DFT results

rhombohedral ErTlSe2 (R-3m, #166) was studied in r²SCAN+rVV10, where its Cv(50 K) equals 52.8 J/(mol K), its Cv(100 K) equals 81.6 J/(mol K), its Cv(200 K) equals 94.4 J/(mol K), its Cv(298 K) equals 97.2 J/(mol K), its Cv(600 K) equals 99.2 J/(mol K) and its Cv(1000 K) equals 99.6 J/(mol K).
Within PBEsol+DMFT, tetragonal NbZrCN (P4/mmm, #123) is found to have an electronic specific heat coefficient of 3.684 mJ/(mol K²).
Within r²SCAN, tetragonal BiIn3La12 (P4/mmm, #123) is found to have an E_hull of 26 meV atom⁻¹, a cohesive energy per atom of 3.98 eV/atom, a D(EF) of 1.24 per eV per atom, a band-structure Sommerfeld coefficient γ_band of 46.7 mJ/(mol K²), a mass per unit volume of 7.03 g/cm3 and a formation enthalpy with spin-orbit coupling of -0.435 eV/atom.
monoclinic Pd4Zr2HfP4 (Pm, #6) was studied in r²SCAN, where its E_hull equals 11 meV atom⁻¹, its cohesive energy per atom equals 5.38 eV/atom, its D(EF) equals 0.10 per eV per atom, its band-structure Sommerfeld coefficient γ_band equals 2.8 mJ/(mol K²), its mass per unit volume equals 8.18 g/cm3 and its formation enthalpy with spin-orbit coupling equals -1.045 eV/atom.
Hf4Ir3Cu (I4/mmm) was studied in r²SCAN, where its E_hull equals 48 meV atom⁻¹, its cohesive energy per atom equals 7.15 eV/atom, its D(EF) equals 0.54 per eV per atom, its band-structure Sommerfeld coefficient γ_band equals 10.16 mJ/(mol K²), its mass per unit volume equals 16.14 g/cm3 and its formation enthalpy with spin-orbit coupling equals -0.815 eV/atom.
Within r²SCAN, rhombohedral ZnPt6Y2B (R-3m, #166) is found to have an E_hull of 53 meV atom⁻¹, a cohesive energy per atom of 5.95 eV/atom, a D(EF) of 0.34 per eV per atom, a band-structure Sommerfeld coefficient γ_band of 8.1 mJ/(mol K²), a mass per unit volume of 13.52 g/cm3 and a formation enthalpy with spin-orbit coupling of -0.920 eV/atom.
Experiment gives ZnWO4 (P2/c) a heat capacity of 109.9 J/(mol K) (301 K, adiabatic calorimetry). ZnWO4 (P2/c) was studied in a learned potential, quasi-harmonic to first order, at constant pressure, without any electrons' part, on a structure that the potential relaxed and DFT didn't, where its heat capacity at constant pressure at 300 K by a learned potential equals 112.2 J/(mol K).
Within r²SCAN, BaSrSi (Pnma) is found to have a Cv(50 K) of 36.9 J/(mol K), a Cv(100 K) of 58.8 J/(mol K), a Cv(200 K) of 69.9 J/(mol K), a Cv(298 K) of 72.6 J/(mol K), a Cv(600 K) of 74.1 J/(mol K) and a Cv(1000 K) of 74.7 J/(mol K).
Within r²SCAN+DMFT at 600 K with a fixed double counting, monoclinic Mo2W2V7 (C2/m, #12) is found to have a magnetic-ion share of the DMFT DOS at the gap edge where that share is smaller (0 if gapless or if a wide band sets the gap) of 0.00 % and an electronic heat capacity coefficient by DMFT of 34.9 mJ/(mol K²).
Within r²SCAN, orthorhombic GaAu3 (Imm2, #44) is found to have an E_hull of 57 meV atom⁻¹, a cohesive energy per atom of 3.34 eV/atom, a D(EF) of 0.30 per eV per atom, a band-structure Sommerfeld coefficient γ_band of 2.84 mJ/(mol K²), a mass per unit volume of 15.76 g/cm3 and a formation enthalpy with spin-orbit coupling of -0.061 eV/atom.
orthorhombic CoMo2B2 (Immm, #71) was studied in r²SCAN, where its isobaric heat capacity at 300 K equals 99.5 J/(mol K), its specific heat (300 K) equals 0.365 kJ/(kg K) and its electronic contribution to the heat capacity equals 2.0 J/(mol K).
Within PBEsol+DMFT, orthorhombic FeAl2V (Cccm, #66) is found to have an electronic specific heat coefficient of 26.564 mJ/(mol K²).
Sc3TaN4 (P63/mmc) was studied in r²SCAN, harmonic, at constant volume, where its Cv (r2SCAN, harmonic, T = 298 K) equals 145.6 J/(mol K).
monoclinic Rh6Ru2Cr (C2/m, #12) (biaxially strained by +1.2% in the (001) plane) was studied in PBEsol+DMFT, where its electronic specific heat coefficient equals 30.573 mJ/(mol K²).
Within r²SCAN, monoclinic ZnCu4Rh (C2/m, #12) is found to have an E_hull of 55 meV atom⁻¹, a cohesive energy per atom of 3.84 eV/atom, a D(EF) of 0.36 per eV per atom, a band-structure Sommerfeld coefficient γ_band of 5.10 mJ/(mol K²) and a mass per unit volume of 9.60 g/cm3.
monoclinic Nb2MnTe6 (C2/m, #12) was studied in r²SCAN+rVV10, where its E_hull equals 28 meV atom⁻¹, its cohesive energy per atom equals 4.04 eV/atom, its D(EF) equals 0.42 per eV per atom, its band-structure Sommerfeld coefficient γ_band equals 8.82 mJ/(mol K²), its mass per unit volume equals 6.96 g/cm3 and its formation enthalpy with spin-orbit coupling equals -0.479 eV/atom.
Within PBEsol+DMFT, Zr2MoSi2 (P4/mbm) (+5.4% shear strain between [110] and [001]) is found to have an electronic specific heat coefficient of 4.170 mJ/(mol K²).
Within PBEsol+DMFT, the tetragonal Al3PdCo2(110) surface (P4/mmm, #123) (7.9-Å-thick slab) is found to have an electronic specific heat coefficient of 22.350 mJ/(mol K²).
Within r²SCAN, Eu2Co12P7 (P-6) is found to have an E_hull of 3 meV atom⁻¹, a cohesive energy per atom of 4.66 eV/atom, a D(EF) of 0.41 per eV per atom, a band-structure Sommerfeld coefficient γ_band of 20.4 mJ/(mol K²) and a mass per unit volume of 8.04 g/cm3.
Within PBEsol+DMFT, the trigonal VNb2HfN4(11-20) surface (P3m1, #156) (4.4-Å-thick slab) is found to have an electronic specific heat coefficient of 17.136 mJ/(mol K²).
tetragonal Pt14WNb (P4/mmm, #123) was studied in r²SCAN, where its E_hull equals 41 meV atom⁻¹, its cohesive energy per atom equals 6.17 eV/atom, its D(EF) equals 0.78 per eV per atom, its band-structure Sommerfeld coefficient γ_band equals 29.3 mJ/(mol K²), its mass per unit volume equals 20.29 g/cm3 and its formation enthalpy with spin-orbit coupling equals -0.274 eV/atom.
CrIrS (Cmcm) was studied in PBEsol+DMFT, where its electronic specific heat coefficient equals 5.367 mJ/(mol K²).
tetragonal Na2KBN2 (I4/mmm, #139) was studied in r²SCAN, where its Cv(50 K) equals 26.4 J/(mol K), its Cv(100 K) equals 65.4 J/(mol K), its Cv(200 K) equals 102.0 J/(mol K), its Cv(298 K) equals 117.0 J/(mol K), its Cv(600 K) equals 135.6 J/(mol K) and its Cv(1000 K) equals 143.4 J/(mol K).
Within r²SCAN, Ba2TiTaO6 (Fm-3m) is found to have a lowest zone-center optical phonon frequency (negative if imaginary) of 127.3 cm^-1, a direction-averaged CLTE at 300 K of 7.868 ppm/K, a mode-averaged Grüneisen parameter at T = 300 K of 1.665, a constant-pressure heat capacity at 300 K of 206.6 J/(mol K) and a S at 298.15 K of 215.2 J/(mol K).